Computed values

Task: estimate the r²SCAN result for trigonal Ca2 Ir1 Zn6 (P3̄m1, no. 164).
Answer: resistivity times mean free path along worst axis 16.8 ×10⁻¹⁶ Ω m²

Q: What does r²SCAN give for monoclinic Cu1 Te2 Y1 (P2/m, no. 10)?
A: The lowest optical phonon at the zone centre (negative if imaginary) is 54.89 cm⁻¹, the mean lattice thermal conductivity at 300 K is 2.043 W/(m K) and the mean lattice thermal conductivity at 300 K with a single isotope of each element is 2.050 W/(m K).

Q: What does HSE give for tetragonal Nb1 P1 Se1 (P4/nmm, no. 129)?
A: The volume is 18.8 Å³/atom.
Experiment gives Nb1 P1 Se1 (Immm) a volume of 17.15 Å³/atom (diffraction).

Task: estimate the PET-OMat-S (machine-learned potential) result for tetragonal Al2 Nb1 Rh1 Ru2 (P4mm, no. 99).
Answer: elastic constant C44 90.62 GPa, Poisson's ratio (Hill average) 0.313, longitudinal speed of sound in a polycrystal 5.995 km/s, transverse speed of sound in a polycrystal 3.126 km/s and elastic Debye temperature 426.9 K

Q: What does HSE give for a randomly mixed alloy of YₓBi₁₋ₓVO₄ (x = 0.25) (I4₁/amd, no. 141)?
A: The calculated band gap is 4.02 eV.

Q: What does HSE give for a Zn(In) center in orthorhombic In1 Mg2 N4 Sb1 (Pmn2₁, no. 31)?
A: The transition level above valence band (+2/0) is 0.30 eV, the transition level below conduction band (+2/0) is 1.94 eV, the transition level above valence band (0/-1) is 0.66 eV and the transition level below conduction band (0/-1) is 1.58 eV.

Task: estimate the r²SCAN result for hexagonal Ho1 In1 Mg1 (P6̄2m, no. 189).
Answer: states at the Fermi level per eV per atom of its element (Ho 5d) 0.25, states at the Fermi level per eV per atom of its element (In 5s) 0.001 and states at the Fermi level per eV per atom of its element (In 5p) 0.087

Q: What does r2SCAN+rVV10 give for Ti₁₈.₅Ta₈.₃Bi₆.₃O₆₇ glass (remark: a learned potential made the glass)?
A: The electronic dielectric constant is 5.11 and the static dielectric constant is 29.2.

Q: What does r²SCAN give for hexagonal Ba1 Pt1 (P6₃/mmc, no. 194)?
A: The volume is 30.5 Å³/atom.
In experiments on Ba1 Pt1 (P63/mmc), the volume is 30.01 Å³/atom (293 K, diffraction).

Q: What does r2SCAN+rVV10 give for the (001) surface of PtTe8 (C2/m)?
A: The surface ionization energy is 4.37 eV.

Task: estimate the r²SCAN result for cubic Mo1 Ti3 (Fm3̄m, no. 225).
Answer: interband ε2 (0.5 eV) 28, interband ε2 (0.75 eV) 16, interband ε2 (1 eV) 22, interband ε2 (1.25 eV) 30, interband ε2 (1.5 eV) 26 and interband ε2 (2 eV) 18

Task: estimate the r²SCAN result for trigonal Al1 Mg2 Pt3 (P3̄m1, no. 164).
Answer: resistivity times mean free path along worst axis 8.98 ×10⁻¹⁶ Ω m²